First-principles data

[r2SCAN] YGaN2 (P-4m2), uniaxial strain ε = +0.5% along [100]: volume per atom = 14.7 Å³ per atom
[HSE06] CaLa2Se4 (I-42d): volume per atom = 26.3 Å³ per atom
[r2SCAN] MnCo4Ni8 (C2/m): volume per atom = 10.8 Å³ per atom
[optB88-vdW] Ca2In (Pnma), +2% isotropic strain within the (001) plane: volume per atom = 32.3 Å³ per atom; vs lab value: unstrained Ca2In (Pnma): volume 32.53 Å³/atom (diffraction)
[r2SCAN+D3(BJ)-ATM] scandium(III) sulfide (Sc2S3) (P21/m): volume per atom = 21.4 Å³ per atom
[PET-OMat-S (machine-learned potential)] ruthenium (Ru) (Pm-3n): volume per atom = 14.2 Å³ per atom; vs lab value: Ru (P63/mmc): volume 13.57 Å³/atom (diffraction)
[r2SCAN] BaAu3Al (Immm): volume per atom = 24.6 Å³ per atom
[r2SCAN] Zr3Ni6Zn2 (Im-3m): volume per atom = 14.1 Å³ per atom
[r2SCAN+rVV10] Pb(PF6)2 (P-4m2): volume per atom = 14.0 Å³ per atom
[HSE06] In4Se5S (Pm): volume per atom = 27.8 Å³ per atom
[r2SCAN] Na2HOBr (P21/m): volume per atom = 16.6 Å³ per atom
[TM] rock-salt lanthanum monoxide (Fm-3m): volume per atom = 16.9 Å³ per atom
[r2SCAN+rVV10] magnesium tantalate (MgTa2O6) (P42/mnm): volume per atom = 11.3 Å³ per atom; vs lab value: volume 11.38 Å³/atom (diffraction)
[bond-order (force field)] ZnTe (F-43m), -1% biaxial strain in the (001) plane: volume per atom = 27.2 Å³ per atom; vs lab value: unstrained ZnTe (F-43m): volume 28.22 Å³/atom (diffraction)
[r2SCAN+SOC] KSr4 (R-3m): volume per atom = 59.0 Å³ per atom
[r2SCAN] Ag2Au4Sn3 (C2/m): volume per atom = 22.3 Å³ per atom
[r2SCAN+rVV10] Ca6N2Te3 (R-3c): volume per atom = 24.6 Å³ per atom
[LAK] CuAl2-type Ta2Ni (I4/mcm): volume per atom = 16.1 Å³ per atom; vs lab value: volume 15.55 Å³/atom (diffraction)
[HSE06] CuScTe2 (R3m): volume per atom = 30.7 Å³ per atom
[PBEsol] ZnAs (Pbca): volume per atom = 19.0 Å³ per atom; vs lab value: volume 19.46 Å³/atom (100 K, diffraction)
[r2SCAN] CaLaIr3Rh (R-3m): volume per atom = 18.5 Å³ per atom
[r2SCAN+rVV10] InCr2BS6 (P42/nnm): volume per atom = 17.9 Å³ per atom
[r2SCAN] Ge3SnO8 (Cmmm): volume per atom = 10.0 Å³ per atom
[r2SCAN+rVV10] SrAgBr2Cl (P21/m): volume per atom = 28.4 Å³ per atom
[r2SCAN] yttrium orthoferrite (YFeO3) (P63cm): volume per atom = 12.4 Å³ per atom; vs lab value: YFeO3 (Pnma): volume 11.19 Å³/atom (diffraction)
[r2SCAN] Cs2Li2RhO4 (Immm), +2% biaxial strain in the (001) plane: volume per atom = 16.7 Å³ per atom
[r2SCAN] Sr4Pd4O11 (P1): volume per atom = 13.1 Å³ per atom
[r2SCAN+rVV10] Tl2TbDySe4 (P2/m): volume per atom = 28.5 Å³ per atom
[r2SCAN+rVV10] Zr2VWCo2Si4 (C222): volume per atom = 14.9 Å³ per atom
[PBEsol] MgHg2ZnSe4 (Ama2): volume per atom = 26.5 Å³ per atom
[r2SCAN] CsRb14Tl27 (P-62m): volume per atom = 40.1 Å³ per atom
[PBEsol] Sr2Ni3 (Immm): volume per atom = 19.5 Å³ per atom